First-principles data

When Pd6AuBi in P4/mmm, tetragonal is calculated with r2SCAN+rVV10, the ΔHf is -0.17 eV atom⁻¹.
When ZrHfO4 in I41/a (on the lattice of ZrGeO4) is calculated with SCAN, the orientationally averaged effective hole mass (harmonic average) is 1.094 mₑ.
When antifluorite Rb2S is calculated with PBE+D3(BJ), the atomic volume is 38.2 Å^3/atom. Experimentally, it has a volume of 37.31 Å³/atom (diffraction).
When NbIr in Pnma is calculated with r²SCAN, the atomic volume is 16.7 Å^3/atom. In experiments on NbIr (P4/mmm), the volume is 15.67 Å³/atom (diffraction).
When YZn3N3 in P63/mmc, hexagonal is calculated with DD-r2SCANH with spin-orbit coupling, the DD-r²SCANH Eg(min. direct) − Eg(fundamental) is 0.00 eV.
When fcc Ir in Fm-3m (at 2.5 GPa) is calculated with PET-MAD-S 1.6 (machine-learned potential), the atomic volume is 14.2 Å^3/atom. When Ir (Fm-3m) at ambient pressure is measured, the volume is 14.15 Å³/atom (diffraction).
When zinc-blende CdTe in F-43m (+0.5% biaxial strain in the (001) plane) is calculated with PBE+D3(BJ), the theoretical direct band gap is 0.800 eV. In the lab, unstrained CdTe (sphalerite, F-43m) shows a band gap of 1.5 eV (at Γ).
We ran r²SCAN on Pt in Fm-3m, cubic and found that its atomic volume is 15.3 Å^3/atom. As measured, it has a volume of 15.09 Å³/atom (diffraction).
When Li2PdCu2 in R-3m, rhombohedral is calculated with PBEsol, the ΔHf is -0.12 eV atom⁻¹.
We ran GFN1-xTB (tight binding) on ε-Ti2N in P42/mnm (+1.6% uniaxial strain along [110]) and found that its E_strained − E_unstrained is 0.848 meV/atom and its axial stress under uniaxial loading (tensile positive) is 1.334 GPa.
When RhAgCd2H2 in P4/mmm, tetragonal is calculated with r²SCAN, the ρ is 9.31 g cm⁻³, the cohesive energy of the solid is 2.59 eV atom⁻¹ and the total DOS at the Fermi energy is 0.20 per eV per atom.
We ran r2SCAN+rVV10 on NaSn2P2 in P-3m1 and found that its ρ is 4.38 g cm⁻³, its E_hull (compound itself excluded from the hull) is 73 meV/atom, its cohesive energy of the solid is 3.26 eV atom⁻¹ and its total DOS at the Fermi energy is 0.22 per eV per atom.
When USnTe in P4/nmm, tetragonal is calculated with r2SCAN+rVV10, the theoretical electronic band gap is 0.00 eV.
We ran PBE on Mg3ZnS3Se in Pmm2, orthorhombic (-3% biaxial (001) strain at constant perpendicular cell length) (remark: doubtful) and found that its orientationally averaged effective hole mass (harmonic average) is 0.863 mₑ.
When cubic perovskite KTaO3 ((001) in-plane biaxial strain of +1%) is calculated with PBE, the E_strained − E_unstrained is 3.556 meV/atom and the mean in-plane stress (negative in compression) is 4.412 GPa.
We ran PBEsol on KNa2Sb in Fm-3m, cubic (at p = 6 GPa) and found that its cell length a is 7.208 Å, its ρ is 3.669 g cm⁻³, its mean nearest-neighbour distance is 3.121 Å, its distance from potassium to the closest atom in its first coordination shell is 3.121 Å, its longest K bond length in the first coordination shell is 3.121 Å and its ΔV/V is -17.55 %. Experimentally, KNa2Sb (Fm-3m) at ambient pressure has a = 7.727 Å (X-ray diffraction).